## Ba2AgO2Cl (R-3m)
PBEsol results
lowest Γ-point phonon frequency excluding acoustic modes (imaginary reported as negative): 44.76 cm-1
directionally averaged lattice thermal conductivity κL at 300 K: 3.047 W/m·K
300 K lattice thermal conductivity (LTC) transverse to the c axis: 3.269 W/m·K
κL along the c axis at 300 K: 2.604 W/m·K
isotropic average of the lattice thermal conductivity tensor at 300 K in the absence of isotopic disorder: 3.067 W/m·K

## epsilon-indium(II) selenide
r²SCAN+D3(BJ) results
lowest Γ-point phonon frequency excluding acoustic modes (imaginary reported as negative): 17.40 cm-1
directionally averaged lattice thermal conductivity κL at 300 K: 7.740 W/m·K
300 K lattice thermal conductivity (LTC) transverse to the c axis: 11.06 W/m·K
κL along the c axis at 300 K: 1.089 W/m·K
isotropic average of the lattice thermal conductivity tensor at 300 K in the absence of isotopic disorder: 7.897 W/m·K
experiment: InSe (R3m): thermal conductivity = 0.76 W/(m K) (along c, 295 K, time-domain thermoreflectance), thermal conductivity = 8.5 W/(m K) (in the basal plane, 295 K, beam-offset time-domain thermoreflectance)